Computed values

Compound & Space group & System & measured & Method & Volume per atom [A^3/atom] \\
\hline
delafossite CuAlO$_2$ & R$\bar{3}$m & uniaxial [0001] strain of +2% & unstrained CuAlO2 (R-3m): volume 10.04 Å³/atom (diffraction) & DFT-r2SCAN & 10.0 \\